Simulation summary

Crystal  Symmetry  System  experiment  Theory  Computed band gap [eV]
monoclinic Na$_{4}$GaI$_{5}$  C2/m  (100) slab, 13.1 Å film  -  HISS  3.84
orthorhombic Hf$_{2}$IrSi$_{2}$  Immm  (100) slab, 3.8 Å film  -  LDA  0.00
monoclinic Rb$_{4}$(O$_{2}$)Br$_{3}$  C2/c  -  -  HSE06  2.81
orthorhombic Ge$_{4}$SiC$_{3}$  Pmm2  -  -  r2SCANh  0.84
Rb2YF5  Pnma  -  -  HSE06  8.89
tetragonal KCo$_{2}$S$_{2}$  I4/mmm  -  -  r²SCAN  0.00
Mg4S2SeTe  P3m1  -2% biaxial strain in the (0001) plane  -  PBEsol  1.19
Mg5SSe4  Immm  -  -  evGW0@r2SCAN  3.40
orthorhombic BaTeO$_{3}$  Pnma  -  BaTeO3 (P21/m): optical gap = 3.8 eV (from a Tauc plot for direct transitions, at an unstated temperature, by diffuse reflectance, on a powder)  HSE06  4.74
monoclinic LaNb$_{3}$O$_{9}$  C2/m  -  LaNb3O9 (perovskite): band gap = 3.22 eV  HSE06  3.24
Y3In3HfSe8  R-3m  -  -  HSE06  0.63
orthorhombic Ca$_{2}$VN$_{3}$  Cmc2$_{1}$  -  -  r²SCAN  2.11
orthorhombic Bi$_{3}$NbO$_{7}$  C222$_{1}$  +0.8% biaxial strain in the (010) plane  -  evGW0@r2SCAN  3.04
SrPt3Zn2  P6/mmm  -  -  AM05  0.00
Sn5S2Se2Te  R3m  -  -  r²SCAN  0.29
monoclinic LiFeP$_{2}$O$_{7}$  C2  -  LiFeP2O7 (P21): optical gap = 2.58 eV (single crystal, absorption edge in optical transmission)  HSE06  4.06
triclinic NaReH$_{2}$Cl$_{8}$  P$\bar{1}$  -  -  HSE06  0.92
tetragonal NaI$_{3}$O$_{8}$  P$\bar{4}$  -  -  HSE06  4.65
monoclinic Zn$_{2}$Ta$_{2}$O$_{7}$  C2/m  -  -  GW (G0W0@r2SCAN)  5.75
monoclinic Ba$_{2}$GdMoO$_{6}$  C2/m  -  -  HSE06  1.22
wadeite-type K$_{2}$HfSi$_{3}$O$_{9}$  -  -  -  HSE06  6.58
monoclinic BaCdTiSe$_{4}$  P2$_{1}$/m  -  -  HSE06  2.27
monoclinic Ca$_{5}$(BO$_{3}$)$_{3}$F  Cm  on the r2SCAN structure  -  G0W0@HSE06  7.79
trigonal In$_{3}$NAs$_{2}$  P3m1  -  -  PBEsol  0.00